First-principles data

Within DFT-r2SCAN, a neutral vacancy on the O sublattice (V(O)) in In₆MoO₁₂ (R3̄) (Wyckoff position 18f (0.02, 0.18, 0.88), in the O-rich limit) is found to have an unrelaxed defect formation energy of 4.95 eV and a total magnetic moment change ΔM of 2 Bohr magnetons. MoSnPb (Ima2) was studied in DFT-HSE06, where its near-Fermi-level density of states (DOS, window half-width ≈ 0.4 eV) equals 0.318 states/eV per atom, its arithmetic mean of the Voigt and Reuss shear moduli equals 85.67 GPa, its isotropic Young's modulus in the Voigt–Reuss–Hill (VRH) scheme equals 208.4 GPa, its largest normal-mode wavenumber at the simulation cell's Brillouin-zone center equals 215.2 cm⁻¹, its MoSn₂–MoPb₂ mixing energy (I4/mcm endmembers as reference) equals 13.78 meV per atom and its Poisson's ratio (Hill) equals 0.216. Within r2SCAN+U, VWO₄ (P1̄) is found to have a maximum integrated spin magnetization within an atomic sphere of 1.53 Bohr magnetons. Within r2SCAN shifted to the HSE06 gap, BaBr₂·2H₂O (C2/c) is found to have a refractive index in the long-wavelength limit of 1.75, an electronic dielectric constant of 3.05, a n(589 nm) of 1.77, an optical birefringence (λ → ∞) of 0.032, a birefringence Δn at 589 nm of 0.032 and a νd of 38. In the lab, it shows a refractive index of 1.7266 (monoclinic, anisotropic crystal). rhombohedral perovskite LaAlO₃ (shear strain of +1.5% between the [11̄00] and [112̄0] directions) was studied in DFT-PBEsol, where its calculated bandgap energy equals 3.68 eV. As measured, unstrained LaAlO3 (perovskite, R-3c) has a band gap of 5.6 eV. NaSnN (P6₃mc) was studied in r2SCAN+rVV10, where its Na RMS displacement per axis at 0 K equals 0.065 angstrom, its Sn RMS displacement per axis at 0 K equals 0.035 angstrom and its N RMS displacement per axis at 0 K equals 0.057 angstrom. NaSr₃Mg₈ (R3m) was studied in DFT-r2SCAN, where its real part of the dielectric constant at a wavelength of 633 nm equals -15 and its optical dielectric constant (imaginary part, 633 nm) equals 7.7. Within r2SCAN+rVV10, Rb₂SrPbSb₂ (Ibam) is found to have an energy above the convex hull of 40 meV per atom, a cohesive energy of the solid of 2.71 eV atom⁻¹, a ρ_calc of 4.64 g/cc and a SOC-corrected formation energy of -0.651 eV atom⁻¹. U₂NiZnSn₂ (P6̄m2) ((0001)-plane biaxial strain: +3%, cell clamped out of plane) was studied in DFT-HSE06, where its magnetization M equals 1.14 μ_B/atom. Within r2SCAN+rVV10, P₂H (C2/m) is found to have a calculated bandgap energy of 1.77 eV. Within HSEsol, Rb₂VBr₅ (I4mm) (-2.4% [001] uniaxial strain) is found to have a maximum atom-resolved spin moment of 1.992 Bohr magnetons. Within DFT-r2SCAN, HfAsBi (P4/nmm) is found to have a ρ_calc of 10.71 g/cc, a mean nearest-neighbour distance of 2.755 angstrom, a unit-cell edge length a of 4.116 angstrom, a cell parameter along the c axis of 8.465 angstrom and a ⟨d⟩ from the Bi site to its 8 NNs of 3.115 angstrom. C₆H₁₅N₃O₇ (C2/c) was studied in r2SCAN+rVV10, where its average volume per atom equals 8.0 A^3/atom. In the lab, it shows a volume of 8.52 Å³/atom (293 K, diffraction). Within DFT-r2SCAN, BaPtZn₂Ge (I4mm) is found to have a DOS(EF) (with SOC) of 0.37 per eV per atom. Within DFT-r2SCAN, NaZr₂TaC₂S₂ (R3̄m) is found to have an enthalpy of formation of -1.31 eV atom⁻¹. A Bi antisite on the Y site (Bi(Y)) in YBiO₃ (Pnma) (optimal growth conditions for forming the defect) was studied in r2SCAN with HSE06 band edges (remark: further charges may be stable), where its defect formation energy E^f for a mid-gap Fermi level equals 0.38 eV.